formula; symmetry; case; theory; remark; result; experimental value
Ba2LaSbO6; #148; H interstitial, in the growth that favours it most; r²SCAN with HSE06 band edges; -; "ΔEf(q = +1) with the Fermi energy at the VBM -1.65 eV; ΔEf(q = 0) with the Fermi energy at the VBM 3.13 eV; ΔEf(q = -1) with the Fermi energy at the VBM 6.20 eV"; -
Ge–As–Te glass (9 at.% Ge, 31 at.% As and 60 at.% Te); -; -; r²SCAN with HSE06's shift; a learned potential made the glass; RI at 1550 nm 4.338; -
BiO2; #15; +3% uniaxial strain along [001]; r²SCAN; -; "length of lattice vector a 12.40 angstrom; unit-cell edge length b 5.093 angstrom; c 5.777 angstrom; density 9.108 g/cm^3; average nearest-neighbor distance ⟨dNN⟩ 2.110 angstrom; minimum first-shell coordination distance d_min of O 2.091 angstrom"; BiO2 (C2/c): a = 12.367, b = 5.118, c = 5.567 Å (powder diffraction, on the paper's own axes)
WPd5Ag2; #139; -; r²SCAN; -; density of states at the Fermi level with spin-orbit coupling 0.72 per eV per atom; -
LaAlxLu1−xO3 (x = 0.5)/BaxCa1−xSnO3 (x = 0.5) heterojunction grown on Ba0.5Ca0.5SnO3(001); -; -; a dielectric-dependent hybrid+SOC; -; "valence band offset ΔEv (positive if lower in Ba0.5Ca0.5SnO3) 0.982 eV; calculated band gap Eg of LaAl0.5Lu0.5O3 6.424 eV; calculated band gap Eg of Ba0.5Ca0.5SnO3 4.005 eV"; -
Ba3(BO3)As(0001) surface; #194; terminated by half a plane of As, with Ba beneath, from the bulk band edges; r²SCAN; -; conduction band minimum below the vacuum level 2.74 eV; -
ScIr2 on a β-Ga2O3(001) substrate; -; -; r²SCAN with HSE06 band edges; this method failed its lab check; "n-type Schottky barrier height 0.33 eV; p-type Schottky barrier height 3.86 eV"; -
SiSSe; #14; +2% uniaxial strain along [001]; GLLB-SC; doubtful; orientationally averaged effective hole mass (harmonic average) 2.178 m₀; -
C10H10Br2N2; #2; at 1 GPa; HISS; doubtful; orientationally averaged effective hole mass (harmonic average) 2.756 m₀; -
In6GaSn2; #12; -; r²SCAN; -; "real part of the dielectric function at 633 nm -42; imaginary part of the dielectric constant at a wavelength of 633 nm 23"; -
fcc gold(110) deposited on cubic calcium sulfide (100), fit 2; -; -; r²SCAN+rVV10 with HSE06 band edges; this method failed a lab check: a barrier's change between two metals on one substrate; "n-type Schottky barrier height 1.30 eV; p-type Schottky barrier height 2.09 eV"; -
BeCN2; #119; N-site vacancy; r²SCAN with HSE06 band edges; -; emission FWHM at 300 K for hole capture in charge state 0 0.99 eV; -
gamma-MnP4; -; electrons; HSE06+SOC; -; "maximum PF/τ at 300 K 16 ×10¹⁰ W/(m K² s); maximum PF/τ at 600 K 21 ×10¹⁰ W/(m K² s); maximum PF/τ at 900 K 23 ×10¹⁰ W/(m K² s)"; -
SrIrO3; #15; 193Ir Mössbauer spectrum; r²SCAN; -; Ir Mössbauer shift δ (w.r.t. Ir metal) -1.39 mm/s; -
Cs2MgSnTe4; #121; -; r²SCAN+rVV10; -; "modulus of elasticity in shear 11 GPa; Young's modulus E 28 GPa"; -
C12H8N2Te4; #2; at 2 GPa; r²SCAN+D3(BJ); -; "length of lattice vector a 3.366 angstrom; unit-cell edge length b 8.801 angstrom; c 10.69 angstrom; density 3.726 g/cm^3; average nearest-neighbor distance ⟨dNN⟩ 1.346 angstrom; minimum first-shell coordination distance d_min of Te 1.723 angstrom"; -